* Nb5Si3 (I4/mcm): r2SCAN dν/dP of the highest-wavenumber mode 4.4 cm-1/GPa, γi of the highest-frequency mode 2.11, lowest mode Grüneisen constant from 50 cm-1 upwards 1.1, B 199 GPa
* hexagonal ZnCaOS (P6₃mc, no. 186): r2SCAN dν/dP of the highest-wavenumber mode 6.5 cm-1/GPa, γi of the highest-frequency mode 0.82, lowest mode Grüneisen constant from 50 cm-1 upwards 0.5, B 78 GPa
* monoclinic MoNb₂O₆ (P2/c, no. 13): r²SCAN+U dν/dP of the highest-wavenumber mode 3.6 cm-1/GPa, γi of the highest-frequency mode 0.88, lowest mode Grüneisen constant from 50 cm-1 upwards -0.13, B 178 GPa
* B19 IrMo (Pmma, no. 51): r2SCAN dν/dP of the highest-wavenumber mode 1.7 cm-1/GPa, γi of the highest-frequency mode 2.47, lowest mode Grüneisen constant from 50 cm-1 upwards 1.8, B 331 GPa
* triclinic FeSi₄P₄ (P1, no. 1): r2SCAN dν/dP of the highest-wavenumber mode 4.2 cm-1/GPa, γi of the highest-frequency mode 0.96, lowest mode Grüneisen constant from 50 cm-1 upwards 0.0, B 120 GPa
* takedaite (Ca₃B₂O₆): r2SCAN dν/dP of the highest-wavenumber mode 3.6 cm-1/GPa, γi of the highest-frequency mode 0.25, lowest mode Grüneisen constant from 50 cm-1 upwards -0.26, B 86 GPa
* monoclinic NbLaBa₂O₆ (C2/m, no. 12): r2SCAN dν/dP of the highest-wavenumber mode 6.4 cm-1/GPa, γi of the highest-frequency mode 1.07, lowest mode Grüneisen constant from 50 cm-1 upwards 0.2, B 129 GPa
* monoclinic TaLaBa₂O₆ (C2/m, no. 12): r2SCAN dν/dP of the highest-wavenumber mode 6.2 cm-1/GPa, γi of the highest-frequency mode 1.04, lowest mode Grüneisen constant from 50 cm-1 upwards 0.0, B 131 GPa
* Cs2MnF6 (Fm-3m): r²SCAN+U dν/dP of the highest-wavenumber mode 3.4 cm-1/GPa, γi of the highest-frequency mode 0.10, lowest mode Grüneisen constant from 50 cm-1 upwards 0.1, B 19 GPa
* trigonal Al₁₂CaSi₄O₂₇ (P-3, no. 147): r2SCAN dν/dP of the highest-wavenumber mode 3.9 cm-1/GPa, γi of the highest-frequency mode 0.88, lowest mode Grüneisen constant from 50 cm-1 upwards 0.68, B 225 GPa
* L12 Rh₃Nb: r2SCAN dν/dP of the highest-wavenumber mode 2.0 cm-1/GPa, γi of the highest-frequency mode 2.51, lowest mode Grüneisen constant from 50 cm-1 upwards 2.5, B 274 GPa
* cubic SrRuO3 (Pm-3m): r2SCAN dν/dP of the highest-wavenumber mode 8.6 cm-1/GPa, γi of the highest-frequency mode 2.64, B 176 GPa; vs lab value: SrRuO3 (Pnma): bulk modulus 171.5 GPa (polycrystal, speeds of sound)
* tetragonal ScB₄ (P4/mbm, no. 127): r2SCAN dν/dP of the highest-wavenumber mode 9.5 cm-1/GPa, γi of the highest-frequency mode 1.25, lowest mode Grüneisen constant from 50 cm-1 upwards -0.11, B 182 GPa
* NbNiB (Cmcm): r2SCAN dν/dP of the highest-wavenumber mode 4.6 cm-1/GPa, γi of the highest-frequency mode 1.47, lowest mode Grüneisen constant from 50 cm-1 upwards 1.21, B 253 GPa
* cubic In₂RuLi (Fm-3m, no. 225): r2SCAN dν/dP of the highest-wavenumber mode 4.9 cm-1/GPa, γi of the highest-frequency mode 1.54, lowest mode Grüneisen constant from 50 cm-1 upwards 1.54, B 107 GPa
* CeFeGe3 (I4mm): r2SCAN dν/dP of the highest-wavenumber mode 6.9 cm-1/GPa, γi of the highest-frequency mode 1.56, B 69 GPa
* rock-salt YP (Fm-3m, no. 225): r2SCAN dν/dP of the highest-wavenumber mode 5.8 cm-1/GPa, γi of the highest-frequency mode 2.21, lowest mode Grüneisen constant from 50 cm-1 upwards 2.21, B 90 GPa
* pyrochlore iridate Ir₂Y₂O₇: r2SCAN dν/dP of the highest-wavenumber mode 5.1 cm-1/GPa, γi of the highest-frequency mode 1.65, lowest mode Grüneisen constant from 50 cm-1 upwards 0.67, B 217 GPa
* tetragonal In₄Ba (I4/mmm, no. 139): r2SCAN (remark: In frozen waves, with the same functional and other k-points, the mode nearest to the one at 1i cm⁻¹ lies at 10, so that frequency is doubtful) dν/dP of the highest-wavenumber mode 8.4 cm-1/GPa, γi of the highest-frequency mode 2.00, lowest mode Grüneisen constant from 50 cm-1 upwards 1.2, B 40 GPa
* perovskite-type Rh₃YB: r2SCAN dν/dP of the highest-wavenumber mode 6.1 cm-1/GPa, γi of the highest-frequency mode 2.33, lowest mode Grüneisen constant from 50 cm-1 upwards 1.6, B 195 GPa
* tetragonal In₈IrLa₂ (P4/mmm, no. 123): r2SCAN dν/dP of the highest-wavenumber mode 3.1 cm-1/GPa, γi of the highest-frequency mode 1.17, lowest mode Grüneisen constant from 50 cm-1 upwards 1.0, B 67 GPa
* Ba3GaN3 (P63/m): r2SCAN dν/dP of the highest-wavenumber mode 6.2 cm-1/GPa, γi of the highest-frequency mode 0.47, lowest mode Grüneisen constant from 50 cm-1 upwards -0.7, B 43 GPa
* tetragonal ordered HgTe₀.₇₅S₀.₂₅ (P-4m2, no. 115): r²SCAN+rVV10 dν/dP of the highest-wavenumber mode 6.3 cm-1/GPa, γi of the highest-frequency mode 1.38, lowest mode Grüneisen constant from 50 cm-1 upwards 1.3, B 47 GPa
* orthorhombic Ga₆Fe₆Y (Immm, no. 71): r2SCAN dν/dP of the highest-wavenumber mode 5.2 cm-1/GPa, γi of the highest-frequency mode 2.13, lowest mode Grüneisen constant from 50 cm-1 upwards 1.06, B 121 GPa